Sc3Ir2Si4 (space group C2/m, No. 12), 193Ir Mössbauer spectrum by DFT (r2SCAN) -> isomer shift (IS) at the Ir site relative to Ir metal 0.28 mm/s
ScRu6P4(10-10) surface (space group P-6m2, No. 187), outermost layer half a plane of Ru, subsurface 2 P by DFT (r2SCAN) -> E_vac − E_F 4.44 eV
ferroelectric sodium nitrite by HSE06, Reuss's bound, as under hydrostatic pressure -> bulk modulus B_0 25 GPa; vs lab value: bulk modulus 21.9 GPa (single crystal, diamond-anvil single-crystal XRD)
L12 CrPt3, +2.25% equibiaxial strain in (110) by hybrid DFT (HSE06) -> electronic DOS in a window of about ±0.2 eV centered on the Fermi energy 0.649 states/eV per atom, spin polarisation near the Fermi level 20.97 %, maximum local spin moment 3.423 μB, E_strain -9.096 meV atom⁻¹, mean in-plane stress (negative in compression) 7.075 GPa; vs lab value: unstrained CrPt3 (Pm-3m): ordered moment 2.88 μB (for Cr, polarized neutron diffraction)
HfTaSi2As2 (space group P4mm, No. 99) by DFT (r2SCAN) -> N_5d(E_F) of Hf in states/(eV·Hf atom) 0.36, N_5d(E_F) of Ta in states/(eV·Ta atom) 0.36, N_3p(E_F) of Si in states/(eV·Si atom) 0.11, N_4s(E_F) of As in states/(eV·As atom) 0.017, N_4p(E_F) of As in states/(eV·As atom) 0.16
Mg2AgSn (space group P4/mmm), (001) surface, ending in Sn over Mg and, on the other side, ending in Mg over Ag by DFT (r2SCAN) -> surface energy averaged over both terminations 0.57 J/m^2, azimuthally averaged mean surface stress (tensile > 0) 0.3 N/m
Zr2S3 (space group R-3m) by r2SCAN+rVV10, from the Fermi surface -> average Drude plasma frequency 2.97 eV
ordered KGa0.5Al0.5Sn2 (space group P21, No. 4), temperature: 900, bands: hse06, carriers: electrons, doping: 19 by r2SCAN's bands fitted to HSE06's (with spin-orbit coupling) -> E_g of the adopted band structure in HSE06 with spin-orbit interaction 0.82 eV
HfMnIrSn (space group F-43m, No. 216) by PBEsol+DMFT -> max. long-lived d moment (PM state) 0.629 μB, largest instantaneous d-shell magnetic moment 1.912 μB, m*/m_band 1.698
Fr2YAgI6 (space group Fm-3m, No. 225) by r2SCAN+rVV10 shifted to the HSE06 gap -> direct absorption edge (α = 10 μm⁻¹) 4.00 eV, optical absorption coefficient for vertical transitions at a wavelength of 589 nm 0.00 per μm, ideal solar conversion efficiency of a 0.5 micron thick PV cell without phonon-assisted absorption 0.1 %
BaAg2HfS4 (space group I222, No. 23) by hybrid DFT (HSE06) -> optical permittivity ε_opt 5.72, refractive index (RI) 2.39, double refraction 0.087, normal-incidence reflectance below the band gap 0.168, high-frequency polarizability α_∞ 28.8 Å³ per formula unit
Na2Mg2P3O9N (space group P213, No. 198) by r2SCAN+SOC -> r²SCAN bandgap including SOC 6.01 eV